P (A17 orthorhombic, Cmce, 8 atoms per cell, 300 K, high-pressure powder XRD) | measured | cell volume 151.9 Å³